Co3Ga2Ge (cobalt gallium germanide) (Cmmm) / r²SCAN / root-mean-square displacement of Co along one axis at 0 K: 0.043 Å / root-mean-square displacement of Ga along one axis at 0 K: 0.038 Å / root-mean-square displacement of Ge along one axis at 0 K: 0.037 Å
intermetallic La2Pt2Zn (P4/mbm) / r²SCAN / resistivity–mean free path product along the worst axis: 17.1 ×10⁻¹⁶ Ω m²
Hf2ZrSnS8 (hafnium zirconium tin sulfide) (C2/m), 2D slab, 1 layer / r²SCAN+D3(BJ)-ATM+SOC / energy of cleavage: 0.25 J m-2
LiSr2AgO4 (P4/mmm) / r²SCAN shifted to the HSE06 gap / theoretical optical absorption onset relative to Eg: 0.89 eV / energy at which direct absorption first reaches 10 per micrometre: 3.41 eV / absorption coefficient at 589 nm from direct transitions: 0.00 per μm / ideal solar cell efficiency η (thickness L = 0.5 μm, direct absorption): 3.9 %
FeSSe(010) surface (P21/c), 11.0 Å film / r²SCAN / surface electron affinity χ: 4.78 eV
h-holmium manganite / PBE / cell volume per atom: 12.4 A^3/atom [observed: volume = 12.43 Å³/atom (diffraction)]
Al4CdSSb4 (R3m) / r²SCAN+rVV10 / ab-plane effective electron mass: 0.25 m0 / electron effective mass along the c axis: 0.16 m0
intermetallic Y2HfZn6 (P6/mmm) / r²SCAN / free-carrier plasma energy without interband screening: 4.47 eV / lowest of the three principal unscreened plasma energies: 3.60 eV / energy of the lowest plasmon mode: 14.16 eV / plasmonic quality factor −ε1/ε2 at 633 nm: 0.49 / percentage of solar radiation absorbed by an opaque slab: 42 % / visible light transmittance of a 10 nm film: 40 %
α-W (111) grown on trigonal Pd3P2S8 (0001) / r²SCAN+rVV10 (remark: this method failed a lab check: work of separation) / work of interfacial separation: 3.10 J m-2
10H-silicon carbide(0001) surface (P3m1) / r²SCAN (remark: may be polar) / surface energy σ: 4.29 J m-2 [observed: SiC (hexagonal, P63mc): mean surface energy = 3 J/m²]
NaMg3Si4O11F (C2) / r²SCAN / theoretical bandgap: 5.34 eV
Co2GaGe2 (P-3m1) / r²SCAN / r2SCAN electron-phonon resistivity at 300 K in the lowest-resistivity direction, including any SOC correction: 10.45 μΩ·cm
O12P3Zr2 (R-3c) / HSE06 / theoretical bandgap Eg for a single spin orientation: 6.62 eV
TlLuTe2 (R-3m), Lu on Tl's site, in the growth that favours it most / r²SCAN+rVV10 with HSE06 band edges (remark: further charges may be stable) / formation energy in the +2 charge state with the Fermi level at the valence band maximum: 0.98 eV / formation energy in the +1 charge state with the Fermi level at the valence band maximum: 1.88 eV / formation energy in the 0 charge state with the Fermi level at the valence band maximum: 2.83 eV
Fm-3m MgO(100) on P63mc BeO(10-10) / r²SCAN+rVV10 with HSE06 band edges / valence band offset of MgO with respect to BeO: 0.48 eV / conduction band offset of MgO with respect to BeO: -2.42 eV
KNa2Sn2Cl7 (potassium sodium tin chloride) (Imm2), tin-119 Mössbauer spectra / r²SCAN+rVV10 / chemical isomer shift of tin relative to SnO2 or CaSnO3: 4.05 mm/s / quadrupole splitting ΔEQ of Sn: 0.67 mm/s / electric field gradient Vzz at Sn: -8.14 ×10²¹ V/m² / asymmetry parameter of the electric field gradient at Sn: 0.02
CrB-type strontium monogermanide / r²SCAN / ε′(633 nm): 15 / imaginary part of the dielectric function at 633 nm: 7.0
epsilon-Cu3Sn (Cmcm), dilute limit of Al doping / r²SCAN (remark: it replaces Sn) / solution energy E_sol at solute saturation: 0.05 eV / volume change: -7.6 Å³ per solute atom
cadmium phosphorus triselenide (R-3), at 300 K / r²SCAN+rVV10 / median mean free path of heat-carrying phonons: 25 nm / median phonon group velocity (heat-carrying modes): 1.9 km s⁻¹ / median relaxation time of heat-carrying phonons: 10 ps
ordered InAs0.75P0.25 (P-43m) / r²SCAN and r²SCAN+rVV10 / max. polar LO freq.: 314 cm^-1
C7H19IN2 (P21) / r²SCAN+rVV10 / electric field gradient Vzz at I: -2.80 ×10²¹ V/m² / asymmetry parameter of the electric field gradient at I: 0.87 / modulus of the iodine nuclear quadrupole coupling e²Qq/h: 46.6 MHz / frequency of the uppermost I NQR line: 12.6 MHz
Y5Hf3N8 (yttrium hafnium nitride) (R-3m) / r²SCAN / closest Hf–N contact distance: 2.28 Å / closest Y–N contact distance: 2.37 Å
ordered BeSnAs1.5P0.5 (C2), at 300 K / r²SCAN / median mean free path of heat-carrying phonons: 360 nm / median phonon group velocity (heat-carrying modes): 2.6 km s⁻¹ / median relaxation time of heat-carrying phonons: 130 ps
ordered Hg0.25Zn0.75S0.75Te0.25 (P3m1) / PBEsol / lowest Γ-point phonon frequency excluding acoustic modes (imaginary reported as negative): 29.61 cm^-1
hexagonal InGaO3 (10-10) on rhombohedral ZrCl2 (0001) / r²SCAN+rVV10 with HSE06 band edges / valence band offset of InGaO3 with respect to ZrCl2: -2.50 eV / conduction band offset of InGaO3 with respect to ZrCl2: -0.58 eV
Ba2Cd2As3 (C2/m) / r²SCAN+rVV10 shifted to the HSE06 gap / long-wavelength index of refraction: 3.31 / high-frequency dielectric constant ε∞: 11.0 / index of refraction at 589 nm: 3.79 / birefringence in the long-wavelength limit: 0.229 / 589 nm birefringence: 0.390 / energy at which direct absorption first reaches 1 per micrometre: 0.74 eV
InV2O5 (indium vanadium oxide) (Cmcm) / r²SCAN+U / elastic stiffness C44: 76.0 GPa / elastic stiffness C55: 65.4 GPa / elastic stiffness C66: 42.7 GPa
Hf2Pt2InSb (hafnium platinum indium antimonide) (I-42d) / HSE06+SOC / number density of carriers of each sign without doping at 600 K: 2.9e+15 cm⁻³ / number density of carriers of each sign without doping at 900 K: 2e+17 cm⁻³
TaMoC (tantalum molybdenum carbide) (C2/m) / r²SCAN / free-carrier plasma energy without interband screening: 4.59 eV / lowest of the three principal unscreened plasma energies: 4.13 eV / energy of the lowest plasmon mode: 23.51 eV / percentage of solar radiation absorbed by an opaque slab: 43 % / visible light transmittance of a 10 nm film: 21 % / width of the hyperbolic region: 0.00 eV
intermetallic Ti4V7Al (P-3m1), u: 4.0, double counting: fixed, bands: pbesol, kelvin: 600 / PBEsol+DMFT at 600 K with U = 4 eV and a fixed double counting / relative DMFT spectral weight of the magnetic ions at the poorer gap edge (taken as 0 for no gap or a gap set by a wide band): 0.00 %
C15H16Cl2N2Pd (P-1) / r²SCAN+rVV10 / convex hull distance ΔE_hull: 181 meV/atom / E_coh: 4.84 eV per atom / crystallographic density Dx: 1.79 g/cm³
amorphous Zr47Hf29Y19Ti5 oxide / r²SCAN+rVV10 (remark: a learned potential made the glass) / optical relative permittivity ε_opt: 4.51 / ε(0): 24.3